DFT results

Formula & Symmetry & System & Method & Cell volume per atom [Å^3/atom] & observed \\
\hline
NbWAl$_{6}$ & P4/mmm & at 4 GPa & PET-OMat-S (machine-learned potential) & 15 & - \\
SnF2 & Fm-3m & - & r2SCAN & 16 & SnF2 (P212121): volume = 18.11 Å³/atom (diffraction) \\
BaMg$_{2}$ & I4$_{1}$/amd & - & PBE & 39 & BaMg2 (P63/mmc): volume = 34.16 Å³/atom (diffraction) \\
K$_{4}$Co$_{3}$FeO$_{8}$ & P4mm & - & r2SCAN+U & 14 & - \\
spinel magnesium thioaluminate & - & - & HSEsol & 18 & MgAl2S4 (Pnma): volume = 19.10 Å³/atom (diffraction) \\
CrPtSb & F-43m & - & PBE & 20 & - \\
MnNi$_{2}$Pd & P4/mmm & - & r2SCAN+rVV10 & 12 & - \\
La$_{2}$Rh$_{3}$PtSi$_{4}$ & Ibam & - & r2SCAN & 18 & - \\
sodium azide & R-3m & - & PBE & 15 & - \\
V$_{2}$OF$_{5}$ & P1 & - & r2SCAN+rVV10 & 12 & - \\
TiNbBe$_{4}$ & F-43m & - & r2SCAN & 11 & - \\
YNiO3 & R-3 & - & r2SCAN+U & 11 & - \\
Cu$_{2}$MnAl Heusler alloy & - & - & PBEsol & 12 & volume = 13.17 Å³/atom (diffraction) \\
MgNiZnGe & F-43m & - & r2SCAN & 14 & - \\
AlGa$_{2}$ & Fm-3m & - & WC & 20 & - \\
TlLaF$_{6}$ & P2$_{1}$/m & - & r2SCAN & 13 & - \\